| compound | space group | case | functional | remark | result | observed |
|---|---|---|---|---|---|---|
| Mn6Ge2P | P-62m | (10-10) face, t_film = 5.5 Å | HSE | - | calculated band gap 0.00 eV | - |
| Ti3TeCl7 | P3m1 | - | r2SCAN+U+rVV10 | - | effective density of valence states at 300 K 1.6e+20 per cm³; distance to the next valence band of its spin 0.03 eV; distance to the valence top of the other spin 0.79 eV | - |
| Rb2Te2Se3 | C2/m | - | r2SCAN+rVV10 | - | field gradient Vzz (Rb) -1.84 ×10²¹ V/m²; field gradient's asymmetry (Rb) 0.97; quadrupole coupling size (Rb) 5.94 MHz; highest NQR line (Rb) 3.40 MHz; field gradient Vzz (Te) -39.4 ×10²¹ V/m²; field gradient's asymmetry (Te) 0.83 | - |
| LiPbNpCl6 | P-31c | - | r2SCAN+rVV10 | - | net magnetic moment 0.00 μB per atom | - |
| Li3PO4 | P-43m | - | HSE | - | calculated smallest direct gap 7.354 eV | Li3PO4 (Pnma): optical gap = 8.16 eV (single crystal, 293 K, optical absorption edge at K = 100 cm-1) |
| SrZnOSe | P63mc | - | r²SCAN | - | powder d 2.64 pm/V; largest d with pump and harmonic polarised alike 5.35 pm/V; Miller ratio 0.048 pm/V | - |
| AgAu5Al | P4/mmm | - | r²SCAN | - | unscreened plasma energy of free electrons 7.43 eV; least unscreened plasma energy over polarisations 7.37 eV; plasmonic quality −ε1/ε2 at 633 nm 2.8; sunlight absorbed by an opaque piece 19 %; daylight through a 10 nm film 42 %; width of hyperbolic range 0.00 eV | - |
| Ni14O15 | C2/m | (1 1 -1) face | r²SCAN | - | surface energy 1.23 J/m² | - |
| AgLaOS(001) (P4/nmm) with a ZrSi2(010) (Cmcm) overlayer | - | - | r2SCAN+rVV10 | - | shortest distance across 2.60 Å | - |
| La8CoRuPt2 | P2/m | - | r²SCAN | - | states at the Fermi level 0.78 per eV per atom | - |
| magnesium perchlorate | P21/c | - | a fit to the RPA's screening (on r2SCAN's bands) | - | inverse range of the screening 1.42 Å⁻¹ | - |
| Mg4Ag3In | P4/mmm | Ga substituting for In, 1 in 4 | HSE | - | density of states within about 0.4 eV of the Fermi level 0.235 states/eV per atom | - |
| Ac4Al3CrO12 | P4/mmm | - | r²SCAN | - | largest atomic moment 2.29 μB; lead of parallel spins over the best other order -115 meV per magnetic atom | - |
| thallium chloroplatinate | Fm-3m | - | r2SCAN+rVV10 | - | shear modulus 12.0 GPa; Young's modulus 31.0 GPa; Poisson ratio 0.29; density 5.95 g/cm³; hydrostatic bulk modulus 24.8 GPa; universal anisotropy index 0.41 | density = 5.76 g/cm³ (290 K) |
| rock-salt lead(II) telluride | - | lead self-interstitial | r2SCAN+rVV10 with HSE06 band edges | further charges may be stable | zero phonon line (hole capture at charge 0) 0.88 eV; relaxation energy (hole capture at charge 0) 0.21 eV; mean phonon energy (hole capture at charge 0) 9 meV; classical barrier to nonradiative capture (hole capture at charge 0) 0.56 eV; emission peak if radiative (hole capture at charge 0) 0.68 eV; emission width at 300 K (hole capture at charge 0) 0.24 eV | - |
| RbFeTc2O8 | P-3m1 | - | r2SCAN+U | - | net magnetic moment 0.25 μB per atom | - |
| non-crystalline Si0.9Mg0.1O1.478N0.281 | - | - | r2SCAN+rVV10 | a learned potential made the glass | density 2.56 g/cm³ | - |
| Mg5Si2O8F2 | P21/c | - | r²SCAN | - | mean on site force constant (Mg) 175 N/m; mean on site force constant (Si) 771 N/m; mean on site force constant (O) 305 N/m; mean on site force constant (F) 114 N/m | - |
| LuMg(100) (Pm-3m) with a LaPt2(100) (Fd-3m) overlayer | - | - | r2SCAN+rVV10 | - | work of separation 3.46 J/m²; shortest distance across 2.51 Å; contact potential 0.783 eV | - |
| ScAg2 | I4/mmm | - | r2SCANh | - | formation energy -0.29 eV per atom | - |
| HfI2Br2 | P2/c | - | r2SCAN+rVV10 | - | electron density of states mass 6.6 m_e; effective density of conduction states at 300 K 4.3e+20 per cm³; distance to the next conduction band 0.00 eV; hole mass 0.89 m_e; hole density of states mass 1.8 m_e; effective density of valence states at 300 K 6.3e+19 per cm³ | - |
| Ni2MnSnO6 | R3 | at 600 K | r2SCAN+U | - | lattice thermal conductivity within one 100 nm grain (a) 4.6 W/(m K); lattice thermal conductivity within one 100 nm grain (b) 4.6 W/(m K); lattice thermal conductivity within one 100 nm grain (c) 4.8 W/(m K) | - |
| Ra2CmOsO6 | Fm-3m | - | r²SCAN | - | other spins edge below the valence band top 0.53 eV; other spins edge above the conduction band bottom 2.63 eV | - |
| Ag2CdSiTe4 | I-42m | electrons | HSE06 with spin–orbit coupling | - | highest power factor over relaxation time (with a coefficient of at least 100 microvolt per K, 300 K) 1.3 ×10¹⁰ W/(m K² s); highest power factor over relaxation time (with a coefficient of at least 100 microvolt per K, 600 K) 13 ×10¹⁰ W/(m K² s) | - |